Calculations on NiCoMnTe3 (P21/m) with r2SCAN+rVV10 yield an E_hull of 78 meV per atom, a cohesive energy of the solid of 3.72 eV per atom, a N(E_F) of 0.38 per eV per atom, a Sommerfeld constant without mass enhancement of 5.40 mJ/(mol K²), a density ρ of 6.84 g/cc and a DFT+SOC formation energy of -0.235 eV per atom.
With r2SCAN meta-GGA, we obtain for PdIr3 (I4/mmm, No. 139) an E_hull of 127 meV per atom, a cohesive energy of the solid of 6.24 eV per atom, a N(E_F) of 1.16 per eV per atom, a Sommerfeld constant without mass enhancement of 10.88 mJ/(mol K²), a density ρ of 19.82 g/cc and a DFT+SOC formation energy of 0.117 eV per atom.
With r2SCAN+rVV10, we obtain for GaNiSr2 (R3m, No. 160) an E_hull of 28 meV per atom, a cohesive energy of the solid of 3.23 eV per atom, a N(E_F) of 0.88 per eV per atom, a Sommerfeld constant without mass enhancement of 8.28 mJ/(mol K²) and a density ρ of 4.02 g/cc.
Calculations on Ti2ScN3 (P-3m1, No. 164) with r2SCAN, harmonic, at constant volume yield a harmonic heat capacity C_V at 298 K (r2SCAN) of 109.2 J/(mol K).
With r2SCAN meta-GGA, we obtain for GaInPAs (Pmm2, No. 25) a lowest Γ-point phonon frequency excluding acoustic modes (imaginary reported as negative) of 69.97 1/cm, an isotropically averaged linear thermal expansion coefficient (TEC) at room temperature of 5.488 ppm/°C, a Gruneisen gamma at room temperature of 0.736, a heat capacity at constant pressure (300 K) of 91.88 J/(mol K) and an entropy at 298.15 K of 128.32 J/(mol K).
Calculations on Nb2Ta2TiB6 (Cmmm, No. 65) with r2SCAN meta-GGA yield an E_hull of 14 meV per atom, a cohesive energy of the solid of 7.34 eV per atom, a N(E_F) of 0.18 per eV per atom, a Sommerfeld constant without mass enhancement of 4.7 mJ/(mol K²), a density ρ of 9.43 g/cc and a DFT+SOC formation energy of -0.923 eV per atom.
With r2SCAN meta-GGA, we obtain for Pt6PdFe3 (P2_1/m, No. 11) an E_hull of 20 meV per atom, a cohesive energy of the solid of 5.49 eV per atom, a N(E_F) of 0.64 per eV per atom, a Sommerfeld constant without mass enhancement of 15.1 mJ/(mol K²), a density ρ of 16.57 g/cc and a DFT+SOC formation energy of -0.255 eV per atom.
Calculations on Ca4Ta2O9 (P-3c1) with r2SCAN, quasi-harmonic to first order, at constant pressure, with the electrons' part, if any yield a constant-pressure heat capacity C_p at room temperature computed with the r2SCAN functional of 296 J/(mol K).
Calculations on IrKCl6 (F-43m, No. 216) with r2SCAN+rVV10 yield an E_hull of 44 meV per atom, a cohesive energy of the solid of 3.07 eV per atom, a N(E_F) of 0.63 per eV per atom, a Sommerfeld constant without mass enhancement of 11.92 mJ/(mol K²), a density ρ of 3.40 g/cc and a DFT+SOC formation energy of -1.043 eV per atom.
Calculations on Ir4MgLa2P3 (P-4m2, No. 115) with r2SCAN meta-GGA yield an E_hull of 73 meV per atom, a cohesive energy of the solid of 5.82 eV per atom, a N(E_F) of 0.33 per eV per atom, a Sommerfeld constant without mass enhancement of 7.8 mJ/(mol K²), a density ρ of 11.04 g/cc and a DFT+SOC formation energy of -0.983 eV per atom.
With r2SCAN meta-GGA, we obtain for Ga2CuNi5 (Pbam, No. 55) an E_hull of 13 meV per atom, a cohesive energy of the solid of 4.36 eV per atom, a N(E_F) of 0.65 per eV per atom, a Sommerfeld constant without mass enhancement of 12.24 mJ/(mol K²) and a density ρ of 9.20 g/cc.
Calculations on Ni3Co5 (I-4m2, No. 119) with PBEsol+DMFT yield a Sommerfeld coefficient γ of 152.16 mJ/(mol K²).
With r2SCAN meta-GGA, we obtain for AgTi2Zr (P4/mmm, No. 123) an E_hull of 117 meV per atom, a cohesive energy of the solid of 4.43 eV per atom, a N(E_F) of 0.73 per eV per atom, a Sommerfeld constant without mass enhancement of 6.92 mJ/(mol K²) and a density ρ of 6.51 g/cc.
Calculations on Sc5As4Se (I4/m, No. 87) with a learned potential, harmonic, on a structure that the potential relaxed and DFT didn't yield an upper-to-lower edge frequency ratio of the lowest phonon band gap (machine-learning potential, 1 if no gap) of 1, a MLIP zero-point energy E_ZPE of 35.0 meV per atom and a vibrational contribution to the entropy at T = 298 K (ML potential) of 297 J/(mol K).
Calculations on PtS (P4_2/m, No. 84) with r2SCAN, harmonic, at constant volume yield a harmonic heat capacity C_V at 298 K (r2SCAN) of 43.4 J/(mol K). Measurements on PtS (cooperite (B17), P42/mmc) find a heat capacity of 43.4 J/(mol K) (298 K).
Calculations on AlRhTi2 (I4/mmm, No. 139) with r2SCAN meta-GGA yield an E_hull of 64 meV per atom, a cohesive energy of the solid of 5.27 eV per atom, a N(E_F) of 0.50 per eV per atom, a Sommerfeld constant without mass enhancement of 4.68 mJ/(mol K²) and a density ρ of 6.12 g/cc.
Calculations on ZnMg2S3 (Cc, No. 9) with r2SCAN+rVV10, quasi-harmonic to first order, at constant pressure, with the electrons' part, if any yield a constant-pressure heat capacity C_p at room temperature computed with the r2SCAN functional of 132.6 J/(mol K).
Calculations on MoLaO4 (C2/c, No. 15) with PBEsol+DMFT yield a Sommerfeld coefficient γ of 47.874 mJ/(mol K²).
With r2SCAN meta-GGA, we obtain for fluorite-type SrF2 a 300 K volume of 16.49 Å³/atom, a mass density at room temperature of 4.22 g/cc, a static bulk modulus of 74 GPa, a bulk modulus (0 K) of 72 GPa, a bulk modulus (300 K) of 69 GPa and a Cp at room temperature of 69.9 J/(mol K). When it is measured, the volume is 15.54 Å³/atom (diffraction), the density is 4.24 g/cm³ (theoretical full density), the bulk modulus is 69.9 GPa and the heat capacity is 69.9 J/(mol K) (295 K).
With r2SCAN meta-GGA, we obtain for SrNiIrAl5 (Imm2) an E_hull of 35 meV per atom, a cohesive energy of the solid of 4.57 eV per atom, a N(E_F) of 0.39 per eV per atom, a Sommerfeld constant without mass enhancement of 7.36 mJ/(mol K²), a density ρ of 5.39 g/cc and a DFT+SOC formation energy of -0.620 eV per atom.
With r2SCAN meta-GGA, we obtain for ZnNi6Ti5 (Immm, No. 71) an E_hull of 49 meV per atom, a cohesive energy of the solid of 4.76 eV per atom, a N(E_F) of 0.87 per eV per atom, a Sommerfeld constant without mass enhancement of 24.7 mJ/(mol K²) and a density ρ of 6.90 g/cc.
With r2SCAN meta-GGA, we obtain for filled skutterudite Fe4ThP12 a Cv (T = 50 K) of 29 J/(mol K), a Cv (T = 100 K) of 116 J/(mol K), a Cv (T = 200 K) of 279 J/(mol K), a Cv (T = 298 K) of 347 J/(mol K), a Cv (T = 600 K) of 403 J/(mol K) and a Cv (T = 1000 K) of 416 J/(mol K).
With r2SCAN meta-GGA, we obtain for Ag9CaSr2 (R-3m, No. 166) an E_hull of 42 meV per atom, a cohesive energy of the solid of 2.82 eV per atom, a N(E_F) of 0.34 per eV per atom, a Sommerfeld constant without mass enhancement of 9.7 mJ/(mol K²) and a density ρ of 7.37 g/cc.
Calculations on MoC (P63/mmc) with PBEsol+DMFT yield a Sommerfeld coefficient γ of 2.186 mJ/(mol K²). In the lab, MoC (phase not stated) shows a Sommerfeld coefficient of 4.4 mJ/(mol K²) (nearly stoichiometric, composition closest to 1:1).